La3Si3Sb [C2/m] | r²SCAN | atomic volume 28 A^3/atom
ZrSiAs [#129] | r²SCAN | atomic volume 18 A^3/atom
HfTiVN₃ [#156], +1.6% biaxial strain in the (0001) plane | r2SCAN+SOC | atomic volume 10 A^3/atom
CsSnSb [P63mc] | PET-OMat-S (machine-learned potential) | atomic volume 43 A^3/atom
C₄H₁₂Al₂B₁₂Cl₁₂ [#14], at 2 GPa | HSE06+D3 | atomic volume 14 A^3/atom; vs measured: C4H12Al2B12Cl12 (P21/c) at ambient pressure: volume = 15.47 Å³/atom (100 K, diffraction)
CoNi₂Zn [#123] | MS1 | atomic volume 11 A^3/atom
YSc3In2N6 [P3m1], +1.5% biaxial strain in the (10-10) plane | r2SCAN-L | atomic volume 13 A^3/atom
NbSn₂PtSe₈ [#10] | optPBE-vdW | atomic volume 26 A^3/atom